First-principles data

1. NaMgPd3Pt3AlSi3 (space group Cm): DFT-r2SCAN E_form -0.71 eV per atom
2. TaCoNiCu (space group Pmmm): DFT-r2SCAN V/N 12.3 Å3/atom
3. SnAu₉ (space group C2/m), (100)-oriented surface, 9.3 Å film: DFT-HSE06 calculated bandgap energy 0.00 eV
4. Pd₄V₃ (space group P6/mmm): DFT-r2SCAN abs. cross section per particle volume (small sphere in water, 400–700 nm) 11 μm²/μm³, abs. cross section per particle volume (small sphere in water, 700–1350 nm) 3.6 μm²/μm³
5. VNa₂S₂F (space group C2/m), at 16 GPa: DFT-PBEsol net magnetization 0.00 μB/atom
6. BeCd₃Te₄ (space group P4̄3m): r²SCAN+rVV10 and r²SCAN (remark: signs depend on the cell's orientation) piezoelectric charge coefficient d14 2.3 pC/N
7. GaN (space group Cmc2₁): DFT-r2SCAN arithmetic mean of the Voigt and Reuss shear moduli 111.3 GPa, aggregate Young's modulus Y (VRH) 280.4 GPa, Poisson's ratio (Voigt–Reuss–Hill average) 0.260, longitudinal wave velocity of the polycrystalline aggregate 7.509 km/s, aggregate shear-wave velocity VS 4.279 km/s, Debye temperature (elastic) 628.5 K; vs experiment: GaN (P63mc): shear modulus = 118 GPa, Young's modulus = 294 GPa, Poisson's ratio = 0.23 (biaxial strain, survey of literature data, x-ray lattice strain), transverse speed of sound = 4.44 km/s (from the single-crystal elastic constants), Debye temperature = 600 K (298 K); GaN (wurtzite, P63mc): longitudinal speed of sound = 8 km/s
8. wurtzite BP (space group P6₃mc), +2% uniaxial strain along [11-20]: GW (G0W0@HSE06) calculated bandgap energy 1.73 eV; vs experiment: unstrained BP (F-43m): band gap = 2.1 eV